Simulation summary

1. Sc₄SiTe₃ [I4/mmm]: r2SCAN Sc 3d PDOS at EF (states/eV/Sc atom) 0.82, Si 3p PDOS at EF (states/eV/Si atom) 0.077, Te 5s PDOS at EF (states/eV/Te atom) 0.004, Te 5p PDOS at EF (states/eV/Te atom) 0.046
2. SrTa₂N₄ [Cmcm], p-type carriers: HSE06 + spin-orbit coupling thermopower at 900 K for a doping level of 1e+18 cm⁻³ 711 μV/K, thermopower at 900 K for a doping level of 1e+19 cm⁻³ 572 μV/K, thermopower at 900 K for a doping level of 1e+20 cm⁻³ 376 μV/K, thermopower at 900 K for a doping level of 1e+21 cm⁻³ 186 μV/K
3. Ca₂Sn₃Al [Cm]: MACE-MPA-0 (machine-learned potential) softest optical mode frequency at q = 0 (negative if unstable) 46.21 cm⁻¹
4. perovskite GdTiO₃: r2SCAN+U shifted to the HSE06 gap calculated absorption edge offset above Eg 0.23 eV, direct absorption edge (α = 10 μm⁻¹) 2.39 eV, direct-transition absorption coefficient α(589 nm) 0.0070 per μm, η_max of an ideal 0.5 μm thick solar cell (direct transitions only) 14.6 %
5. CuInSiS₄ [I4̄]: r2SCAN highest infrared-active longitudinal optical mode frequency 543 cm⁻¹
6. K₂NaMnF₆ [I4/mmm]: r2SCAN+U shifted to the HSE06 gap direct absorption edge (α = 1 μm⁻¹) 3.61 eV, calculated absorption edge offset above Eg 0.08 eV, direct-transition absorption coefficient α(589 nm) 0.00 per μm, η_max of an ideal 0.5 μm thick solar cell (direct transitions only) 0.7 %
7. C12H28Br12Cu6N4Pb [R-3]: r2SCAN+rVV10 shifted to the HSE06 gap no(589 nm) 1.93, refractive index along the c axis at 589 nm 1.96
8. C17H9Cl2NO3Zn [P-1]: HSE06 calculated Eg^dir 2.39 eV, bandgap calculated with spin–orbit coupling (SOC) 2.23 eV
9. CrFe2SnC [C2/m]: r2SCAN D(EF) with spin-orbit interaction 0.42 per eV per atom
10. Li3BN2 [P21/c]: r2SCAN average QTAIM atomic volume of Li 3.2 Å³, average QTAIM atomic volume of B 3.3 Å³, average QTAIM atomic volume of N 21.4 Å³
11. CdGa₄Sb₄Se [R3m], Hᵢ defect, growth conditions giving the lowest defect formation energy: r2SCAN+rVV10 with HSE06 band edges formation energy with the Fermi level at midgap 1.86 eV
12. Cr2CdC [R3m]: PBEsol elastic constant C12 83.45 GPa, elastic constant C13 97.51 GPa, elastic constant C33 286.0 GPa, elastic constant C44 85.52 GPa, max. atomic spin moment ms 0.396 μB, polycrystalline Poisson's ratio ν (Hill average) 0.244
13. GdCu₂In [Fm3̄m]: r2SCAN atomic volume 18.3 Å³/atom [measured: volume 18.31 Å³/atom (diffraction)]
14. ordered Hg₀.₇₅Zn₀.₂₅S [P4̄3m]: r2SCAN+rVV10 nearest-neighbour Zn–S distance 2.34 angstrom, nearest-neighbour Hg–S distance 2.55 angstrom
15. Mg3Nb6O11 [P-3m1], neutral Nb vacancy, Nb-rich: r2SCAN defect formation energy without geometry optimisation 6.03 eV, net moment change 1 μB
16. hcp Au [P6₃/mmc]: PBEsol density of electronic states g(E) within roughly 0.4 eV on either side of the Fermi level 0.295 states/eV per atom, ħω_p (directional average) 8.811 eV, Drude ħω_p (ab-plane component) 8.813 eV, free-carrier plasma energy in the c direction 8.808 eV, orientationally averaged ρλ figure of merit 8.304 10⁻¹⁶ Ω m², in-plane ρ0 × λ (⊥ c) 8.160 10⁻¹⁶ Ω m² [measured: Au (Fm-3m): plasma energy 9 eV (approximate, Drude plasma energy), plasma energy 8.7 eV, plasma energy 9.03 eV (Drude fit by eye to infrared optical constants)]